Computed values

r2SCAN predicts that orthorhombic β-LiAlO2 has a ΔHf of -2.96 eV atom⁻¹. As measured, LiAlO2 (P41212) has a formation enthalpy of -1190 kJ/mol, or -3.08 eV/atom (298 K, Kubaschewski's thermochemical tables).
r2SCAN gives BaGdO in P21/c a ΔHf of -2.02 eV atom⁻¹.
HSE06 predicts that KCuTe in P63/mmc has a ΔHf of -0.76 eV atom⁻¹.
r2SCAN gives Y2FeRh4B4 in Fmmm a ΔHf of -0.68 eV atom⁻¹.
r2SCAN predicts that Sc3Mn2Ga6 in Pnma has a ΔHf of -0.53 eV atom⁻¹.
r2SCAN predicts that PdCu5AlAs2 in R3m has a ΔHf of -0.12 eV atom⁻¹.
r2SCAN+rVV10 predicts that ZrRh2SnSb2 in P-4m2 has a ΔHf of -0.73 eV atom⁻¹.
BEEF-vdW, with its ensemble's spread gives FeCr2O4 in Fd-3m a ΔHf of -1.77 eV atom⁻¹. Experiment gives FeCr2O4 (Fd-3m) a formation enthalpy of -1445.5 kJ/mol (chromite, 298.15 K).